Computed values

monoclinic BeSiAsP (No. 9), O incorporated on the As sublattice (OAs), growth conditions most conducive to defect formation by r²SCAN with HSE06 band edges → defect formation energy at the valence band maximum (q = +1) 2.39 eV, defect formation energy at the valence band maximum (q = 0) 3.57 eV, defect formation energy at the valence band maximum (q = -1) 4.85 eV
B-Nb$_2$O$_5$ by r²SCAN → heat capacity per unit mass at 300 K 0.492 kJ/(kg K)
orthorhombic HfTi$_2$N (No. 65) by r²SCAN → unscreened plasma frequency 3.6 eV, r.m.s. band velocity at the Fermi level 0.44 ×10⁶ m/s, N(E$_F$) for both spins 0.39 per eV per atom, λ 0.24, transport electron-phonon coupling constant 0.29, phonon energy at which the cumulative transport electron-phonon coupling reaches half its total 25 meV
CeInPd₂ (Fm-3m, #225) by optPBE-vdW → mean density of states in a window of roughly ±0.2 eV centred on E$_F$ 1.927 states/eV per atom, average Fermi velocity 1.902 10⁵ m/s, electron spin polarization in an energy window around E$_F$ 55.89 %, maximum site-projected spin moment 0.620 μ_B [experimental value: CeInPd2 (P63/mmc): ordered moment = 0.11 μB (for Ce, In NMR and NQR in the antiferromagnetic state)]
triclinic Na$_2$YHgF$_8$ (No. 2) by r²SCAN shifted to the HSE06 gap → refractive index n at 47° from [010] (λ = 589 nm) 1.56, RI at 589 nm (37° from the c axis) 1.88, refractive index n at 44° from [010] (λ = 589 nm) 2.12
rhombohedral MnFeF$_6$ (No. 148) by PET-OMat-S (machine-learned potential) (remark: not the ground state) → softest optical mode frequency at q = 0 (negative if unstable) -595.1 cm^-1
Tl4CePm3S8 (R-3m) by r²SCAN+rVV10 → minimum promethium–sulfur bond distance d$_{min}$ 2.83 angstrom, minimum cerium–sulfur bond distance d$_{min}$ 2.85 angstrom, minimum thallium–sulfur bond distance d$_{min}$ 3.22 angstrom
cubic CaF$_2$, complex formed by La incorporated on the Ca sublattice and H at an interstitial site (La$_{\mathrm{Ca}}$–H$_{\mathrm{i}}$) by HSE06 (remark: La_Ca–H_i(+2) is lower with its parts further apart) → E(2+/0) - E$_{VBM}$ 4.91 eV, E$_{CBM}$ - E(2+/0) 4.54 eV
monoclinic Bi$_2$CoRhO$_6$ (No. 14) by r²SCAN+U → E$_{form}$ -1.23 eV per atom
tetragonal Ta$_9$NbO$_{25}$ (No. 82) by r²SCAN → frequency of the strongest IR mode 524 cm^-1, I$_{IR}$ of the strongest band 10848 km/mol, ΣI_IR 69073 km/mol, highest polar LO phonon frequency 1012 cm^-1
orthorhombic CsLi$_4$AlAs$_2$S (No. 72) by r²SCAN+rVV10 → rigidity modulus 27 GPa, Young's modulus (Y) 64 GPa
monoclinic Sc$_3$Hf$_4$N$_8$ (No. 12) by r²SCAN (remark: metallic, and in good metals electrons carry most of the heat) → electronic thermal conductivity from the Wiedemann–Franz law at 300 K 34 W/mK, B/G 1.31, v$_l$ 7.12 km s⁻¹, transverse elastic wave velocity v$_t$ 4.38 km s⁻¹, Debye-averaged speed of sound 4.84 km s⁻¹, Debye temperature T$_D$ 627 K, minimum lattice thermal conductivity κ$_{min}$ 1.7 W/mK